DFT results

| Crystal | Space group | Theory | Result | expt. |
|---|---|---|---|---|
| GdHS | P-6m2 | r2SCAN | maximum spin moment within an atomic sphere 6.84 Bohr magnetons | - |
| YCrGeO5 | Pbam | r²SCAN+U | maximum spin moment within an atomic sphere 2.37 Bohr magnetons; energy by which the best altermagnetic configuration is favored over the best non-altermagnetic one -33 meV per magnetic atom | - |
| Mn(OH)Br | C2/m | r²SCAN+U+rVV10 | maximum spin moment within an atomic sphere 4.21 Bohr magnetons | - |
| Ti2V3Al2 | C2/m | r2SCAN | maximum spin moment within an atomic sphere 1.77 Bohr magnetons | - |
| Ca2CrNbO6 | I4/m | r²SCAN+U | maximum spin moment within an atomic sphere 2.35 Bohr magnetons | - |
| MnNbTe2 | Cmce | r²SCAN+rVV10 | maximum spin moment within an atomic sphere 3.46 Bohr magnetons; energy by which the best altermagnetic configuration is favored over the best non-altermagnetic one -155 meV per magnetic atom | - |
| La12Fe6Sb | Im-3 | r2SCAN | maximum spin moment within an atomic sphere 2.32 Bohr magnetons | - |
| Rb2TlNiF6 | R-3 | r²SCAN+U | maximum spin moment within an atomic sphere 1.70 Bohr magnetons | - |
| ZnMn2Br6 | C2/c | r²SCAN+U+rVV10 | maximum spin moment within an atomic sphere 4.48 Bohr magnetons; energy by which the best altermagnetic configuration is favored over the best non-altermagnetic one -0.3 meV per magnetic atom | - |
| Ti4Cu3Ga2 | C2/m | r2SCAN | maximum spin moment within an atomic sphere 0.74 Bohr magnetons | - |
| Cu2CrCl6 | P-1 | r²SCAN+U+rVV10 | maximum spin moment within an atomic sphere 2.72 Bohr magnetons | - |
| NpCl2F5 | P-1 | r²SCAN+rVV10 | maximum spin moment within an atomic sphere 1.73 Bohr magnetons | - |
| Mn6Rh5Au | Immm | r2SCAN | maximum spin moment within an atomic sphere 3.97 Bohr magnetons; energy by which the best altermagnetic configuration is favored over the best non-altermagnetic one -53 meV per magnetic atom | - |
| Pu(OH)2Br | P21/m | r²SCAN+U | maximum spin moment within an atomic sphere 4.49 Bohr magnetons | - |
| Y4Fe2In5 | P2/m | r2SCAN | maximum spin moment within an atomic sphere 2.47 Bohr magnetons | - |
| FeScO3 | Pnma | r²SCAN+U | maximum spin moment within an atomic sphere 3.91 Bohr magnetons; splitting between spin-up and spin-down bands averaged over the top 1 eV of filled states 0.031 eV; average spin splitting within 1 eV above the conduction band minimum 0.008 eV; energy by which the best altermagnetic configuration is favored over the best non-altermagnetic one 20 meV per magnetic atom | FeScO3 (R3c): ordered moment = 3.71 μB (for Fe, 5 K, neutron powder diffraction) |